Computed values

Formula  Space group  System  Functional  Remark  Result  experimental value
orthorhombic Nb2CoB2  Cmmm, No. 65  -  r²SCAN  -  partial DOS of Nb 4d states at E_F per eV and Nb atom 0.52; partial DOS of Co 3d states at E_F per eV and Co atom 0.32; partial DOS of B 2p states at E_F per eV and B atom 0.057  -
monoclinic barium vanadium trisulfide(010) surface  Cc, No. 9  terminated by S over Ba  r²SCAN  -  site-projected magnetic moment of the outermost V atoms 0.89 Bohr magnetons  -
orthorhombic Ti3PtN(001) surface  Cmcm, No. 63  -  r²SCAN  -  specific surface energy 2.4 J/m²  -
monoclinic CaY5Te6  C2/m, No. 12  -  r2SCAN+rVV10  -  bulk modulus K 64 GPa  -
monoclinic SrBiSe3  C2/m, No. 12  -  r2SCAN+rVV10  -  shear modulus 12.3 GPa; modulus of elasticity 32.8 GPa; ν 0.34; theoretical density 5.53 g/cm³; bulk modulus of elasticity 31.6 GPa; elastic anisotropy (universal index) 2.1  -
rhombohedral PtO2N2  R-3m, No. 166  H interstitial (H(i)), in equilibrium with the phases into which the crystal would decompose  r2SCAN+rVV10 with HSE06 band edges  -  defect formation energy ΔH_D,q (q = +1, E_F = E_V) -0.69 eV; defect formation energy ΔH_D,q (q = 0, E_F = E_V) 1.48 eV; defect formation energy ΔH_D,q (q = -1, E_F = E_V) 3.91 eV  -
tetragonal carbon dioxide  P42/mnm, No. 136  -  HSE12  doubtful  harmonic average of the effective mass of holes over crystal directions 2.933 mₑ  -
CeNbO4  C2/c  -  HSE06  -  calculated smallest direct gap 2.92 eV; calculated energy gap including spin-orbit interaction 2.81 eV  band gap = 3.25 eV (monoclinic fergusonite, powder, 300 K, diffuse reflectance), optical gap = 3.25 eV (from a fit with excitons, not a Tauc plot, at room temperature, by diffuse reflectance, on a powder)
orthorhombic MnNpO4  Cmmm, No. 65  -  r2SCAN+U  -  imaginary part of the dielectric constant due to interband transitions at 0.5 eV 11; imaginary part of the dielectric constant due to interband transitions at 0.75 eV 9.6; imaginary part of the dielectric constant due to interband transitions at 1 eV 2.7; imaginary part of the dielectric constant due to interband transitions at 1.25 eV 1.3; imaginary part of the dielectric constant due to interband transitions at 1.5 eV 1.1; imaginary part of the dielectric constant due to interband transitions at 2 eV 2.3  -
6H-barium metatitanate  -  Ta atom occupying a Ti lattice site (TaTi), site 2a at 0 0 0, in the growth that favours it most  r2SCAN with HSE06 band edges  further charges may be stable; The perfect crystal gains by a distortion that a defect or a carrier set off in another calculation, so it is probably unstable at 0 K, and these numbers are for the undistorted form  E_form (E_F at midgap) -1.37 eV  -
monoclinic Rb3NpO4(OH)2·3H2O  C2/c, No. 15  -  r²SCAN  -  shear modulus 11.3 GPa; modulus of elasticity 29.9 GPa; ν 0.32; theoretical density 4.08 g/cm³; bulk modulus of elasticity 26.8 GPa; elastic anisotropy (universal index) 0.74  -
tetragonal Ti2Cu  I4/mmm, No. 139  -  r²SCAN  -  resistivity–mean free path product along the worst axis 22.9 ×10⁻¹⁶ Ω m²  -
tetragonal La2MnAlO6  P4/mmm, No. 123  -  r²SCAN  -  antiferromagnetic ordering temperature 267 K; mean-field critical temperature 582 K; Θ_CW 580 K  -
orthorhombic Ba3Mg  Cmcm, No. 63  -  r²SCAN  -  electric field gradient V_zz at Mg 0.30 ×10²¹ V/m²; Mg quadrupolar asymmetry parameter η_Q 0.69; magnitude of C_Q(Mg) 1.42 MHz; Mg NQR frequency ν_NQR (highest line) 0.396 MHz  -
K2NiF4-type calcium orthosilicate  -  missing Si atom (VSi), in the growth that favours it most  r2SCAN with HSE06 band edges  -  defect formation energy ΔH_D,q (q = +2, E_F = E_V) 4.27 eV; defect formation energy ΔH_D,q (q = 0, E_F = E_V) 5.42 eV; defect formation energy ΔH_D,q (q = -1, E_F = E_V) 6.74 eV; defect formation energy ΔH_D,q (q = -2, E_F = E_V) 8.72 eV; defect formation energy ΔH_D,q (q = -3, E_F = E_V) 9.31 eV; defect formation energy ΔH_D,q (q = -4, E_F = E_V) 11.89 eV  -
monoclinic Au3InBi  P21/m, No. 11  -  r²SCAN  -  reflectance at 450 nm 68 %; reflectance at 550 nm 70 %; reflectance at 633 nm 71 %; reflectance at 650 nm 71 %  -
tetragonal BaHI (001)/SnSe (010) [Cmcm] stack  -  -  r2SCAN+rVV10  -  ideal work of separation (W_sep) 0.25 J/m²; shortest interatomic distance across the interface 3.49 Å; potential step due to the interface dipole -0.08 eV  -
monoclinic CaNi2O4  C2/c, No. 15  -  r2SCAN+U  -  calculated direct-gap volume deformation potential a_V 0.07 eV; logarithmic volume derivative of the magnetic moment 0.35; bulk modulus of elasticity 86.3 GPa  -
hexagonal Zr5TiZn3  P63/mcm, No. 193  -  r²SCAN  -  total magnetic moment per atom 0.0 μB/atom  -
monoclinic BaAuSb3  P21/m, No. 11  -  r2SCAN+rVV10  -  bulk modulus K 52 GPa  -
monoclinic dirubidium tungstate  C2/m, No. 12  Ta atom occupying a W lattice site (TaW)  HSE06  further charges may be stable  E(+1/-1) - E_VBM 1.93 eV; E_CBM - E(+1/-1) 4.24 eV  -
rhombohedral Na4BiIn3S8  R-3m, No. 166  -  r²SCAN  -  average Bader volume of Na 9.4 Å^3; average Bader volume of Bi 20.7 Å^3; average Bader volume of In 15.3 Å^3; average Bader volume of S 30.5 Å^3  -
triclinic La6OsI10  P-1, No. 2  -  r2SCAN+rVV10  -  valence-band separation E_v1 − E_v2 0.06 eV  -
Pnnm CuSe2(010) on Fd-3m Ca2Nb2O7(110)  -  -  r2SCAN+rVV10 with HSE06 band edges  this method failed a lab check: a barrier's change between two metals on one substrate  electron barrier height 1.37 eV; hole barrier height 1.56 eV  -
hexagonal Nb4SnC2Te  P-6m2, No. 187  -  r²SCAN  -  n(C 2p) per atom summed over filled states 3.2; DOS-weighted average of E − E_F over occupied C 2p states -4.66 eV; n(Te 5s) per atom summed over filled states 1.7; DOS-weighted average of E − E_F over occupied Te 5s states -12.92 eV; n(Te 5p) per atom summed over filled states 4.2; DOS-weighted average of E − E_F over occupied Te 5p states -4.69 eV  -
ZnFe2F6  P42/mnm  at 300 K  r2SCAN+U  -  lattice thermal conductivity κ_L in the a direction 6.5 W/mK; lattice thermal conductivity along the b axis 6.5 W/mK; κ_ph ∥ c 7.9 W/mK  -
triclinic Yb4Hf3O12  P-1, No. 2  -  r²SCAN  -  average Bader volume of Yb 12.1 Å^3; average Bader volume of Hf 10.2 Å^3; average Bader volume of O 13.5 Å^3  -
rhombohedral Sr2CaBiO6  R-3, No. 148  -  r²SCAN  -  on-site magnetic moment m_O 0.16 Bohr magnetons  -
rhombohedral SiCl3  R-3, No. 148  +1.5% shear strain between [1-100] and [11-20]  r²SCAN  -  calculated band gap 5.6 eV  -
cubic Ni3InN  Pm-3m, No. 221  -  r²SCAN  -  highest phonon energy ħω_max 74 meV  -
trigonal Gd3N2S  P-3m1, No. 164  -  r²SCAN  -  ħω_p 3.75 eV; rms Fermi velocity ⟨v_F²⟩^(1/2) 7.03 ×10⁵ m/s; ρλ 24.9 ×10⁻¹⁶ Ω m²; smallest principal plasma frequency 1.76 eV; Drude plasma energy (maximum over directions) 4.42 eV; product of resistivity and electron mean free path along the most favourable axis 18.1 ×10⁻¹⁶ Ω m²  -
cubic NaSrHfNbO6  F-43m, No. 216  -  an optimally tuned hybrid (PBE-based, with a spin-orbit correction)  -  calculated optimally tuned hybrid-functional separation between the lowest direct gap and the fundamental gap 0.00 eV  -